DFT results

Calculations on ordered Cd0.4Zn0.6S0.8Se0.2 in No. 44 with Stillinger-Weber (force field) yield a volume of 22.3 Å³ per atom.

With DFT-LDA, we obtain for LaCuAl2Ga in No. 107 (-3% (001) biaxial strain) a volume of 17.9 Å³ per atom.

Calculations on PbFBr in No. 12 with optB88-vdW yield a volume of 27.8 Å³ per atom. In the lab, PbFBr (P4/nmm) shows a volume of 22.10 Å³/atom (diffraction).

Calculations on Y3Fe7B2 in No. 194 with DFT (r2SCAN) yield a volume of 14.1 Å³ per atom.